Simulation summary

| Compound | Space group | Functional | Result | expt. |
|---|---|---|---|---|
| LaMnFeO₅ | Pbam | r2SCAN+U | modulus of rigidity 75.2 GPa; Young's modulus E 197 GPa; Poisson's ratio 0.31; theoretical density 5.68 g/cm^3; bulk modulus 173 GPa; universal elastic anisotropy (A_U) 0.26 | - |
| ZrIBr | P31m | r²SCAN | modulus of rigidity 10 GPa; Young's modulus E 25 GPa | - |
| Sc₄CoPt₂ | R3̄m | r²SCAN | modulus of rigidity 48.4 GPa; Young's modulus E 127 GPa; Poisson's ratio 0.31; theoretical density 7.87 g/cm^3; bulk modulus 111 GPa; universal elastic anisotropy (A_U) 0.40 | - |
| BaSc₂O₄ | Cmcm | r²SCAN | modulus of rigidity 72.8 GPa; Young's modulus E 187 GPa; Poisson's ratio 0.28; theoretical density 5.12 g/cm^3; bulk modulus 144 GPa; universal elastic anisotropy (A_U) 0.41 | - |
| V₁₁Rh | Immm | r²SCAN | modulus of rigidity 54.8 GPa; Young's modulus E 151 GPa; Poisson's ratio 0.38; theoretical density 6.95 g/cm^3; bulk modulus 206 GPa; universal elastic anisotropy (A_U) 0.90 | - |
| LaAg₃Zn₂ | P6/mmm | r²SCAN | modulus of rigidity 32.9 GPa; Young's modulus E 87.4 GPa; Poisson's ratio 0.33; theoretical density 8.23 g/cm^3; bulk modulus 84.1 GPa; universal elastic anisotropy (A_U) 0.06 | - |
| body-centered cubic vanadium | - | r²SCAN | modulus of rigidity 30.0 GPa; Young's modulus E 85.6 GPa; Poisson's ratio 0.43; theoretical density 6.38 g/cm^3; bulk modulus 194 GPa; universal elastic anisotropy (A_U) 2.5 | shear modulus = 48.1 GPa (ultrasonic), Young's modulus = 125 GPa, Poisson's ratio = 0.365 (isotropic mean value), density = 6110 kg/m³ (bcc, 292 K), bulk modulus = 161.9 GPa (bcc) |
| BaPd2Al2 | I4/mmm | r²SCAN | modulus of rigidity 20.4 GPa; Young's modulus E 54.0 GPa; Poisson's ratio 0.32; theoretical density 6.11 g/cm^3; bulk modulus 48.5 GPa; universal elastic anisotropy (A_U) 1.1 | - |
| CoAg₃Zn₄ | P4/mmm | r²SCAN | modulus of rigidity 38.4 GPa; Young's modulus E 103 GPa; Poisson's ratio 0.35; theoretical density 9.12 g/cm^3; bulk modulus 111 GPa; universal elastic anisotropy (A_U) 3.2 | - |
| CoAu₄Zn₅ | P4/mmm | r²SCAN | modulus of rigidity 30.8 GPa; Young's modulus E 85.9 GPa; Poisson's ratio 0.39; theoretical density 13 g/cm^3; bulk modulus 135 GPa; universal elastic anisotropy (A_U) 5.3 | - |
| ZrFeP | P4/nmm | r²SCAN | modulus of rigidity 97.3 GPa; Young's modulus E 244 GPa; Poisson's ratio 0.26; theoretical density 6.67 g/cm^3; bulk modulus 166 GPa; universal elastic anisotropy (A_U) 0.66 | - |
| LaY4Mg5 | P4/mmm | r²SCAN | modulus of rigidity 21.6 GPa; Young's modulus E 55.0 GPa; Poisson's ratio 0.28; theoretical density 3.59 g/cm^3; bulk modulus 40.9 GPa; universal elastic anisotropy (A_U) 3.9 | - |
| PrC₆N₉ | Cmcm | r²SCAN | modulus of rigidity 15.1 GPa; Young's modulus E 39.1 GPa; Poisson's ratio 0.30; theoretical density 2.38 g/cm^3; bulk modulus 22.3 GPa; universal elastic anisotropy (A_U) 3.0 | - |
| CaAu₃Ga | Pa3̄ | r²SCAN | modulus of rigidity 30.1 GPa; Young's modulus E 78.9 GPa; Poisson's ratio 0.31; theoretical density 12 g/cm^3; bulk modulus 69.2 GPa; universal elastic anisotropy (A_U) 0.39 | - |
| Y₃RhGa₅ | P6̄2m | r²SCAN | modulus of rigidity 63.5 GPa; Young's modulus E 155 GPa; Poisson's ratio 0.22; theoretical density 6.75 g/cm^3; bulk modulus 93.2 GPa; universal elastic anisotropy (A_U) 0.23 | - |
| Ga2Al7As9 | P31m | r2SCAN+rVV10 | modulus of rigidity 45 GPa; Young's modulus E 113 GPa | - |
| YZrBi | I4/mmm | GGA-PBEsol | modulus of rigidity 38 GPa; Young's modulus E 99 GPa | - |
| La₄CuZn₃ | P4/mmm | r²SCAN | modulus of rigidity 24.6 GPa; Young's modulus E 63.6 GPa; Poisson's ratio 0.29; theoretical density 6.53 g/cm^3; bulk modulus 50.8 GPa; universal elastic anisotropy (A_U) 0.47 | - |
| Sr₂AuSi₃ | Pmma | r²SCAN | modulus of rigidity 53 GPa; Young's modulus E 126 GPa | - |
| high-pressure hexagonal lithium carbonate | - | r²SCAN | modulus of rigidity 45.8 GPa; Young's modulus E 116 GPa; Poisson's ratio 0.27; theoretical density 2.54 g/cm^3; bulk modulus 81.0 GPa; universal elastic anisotropy (A_U) 5.2 | Li2CO3 (C2/c): density = 2.111 g/cm³ (given as specific gravity), bulk modulus = 31.5 GPa (powder, high-pressure neutron diffraction) |
| Y₃GaS₆ | Cmc2₁ | r²SCAN | modulus of rigidity 33 GPa; Young's modulus E 85 GPa | - |
| Ti2MoIn | P4/mmm | r²SCAN | modulus of rigidity 62 GPa; Young's modulus E 162 GPa | - |
| WMn₂ | P6₃/mmc | r²SCAN | modulus of rigidity 121 GPa; Young's modulus E 289 GPa | - |
| B₂CS | I4̄2d | r²SCAN | modulus of rigidity 224 GPa; Young's modulus E 502 GPa; Poisson's ratio 0.12; theoretical density 3.09 g/cm^3; bulk modulus 219 GPa; universal elastic anisotropy (A_U) 0.07 | - |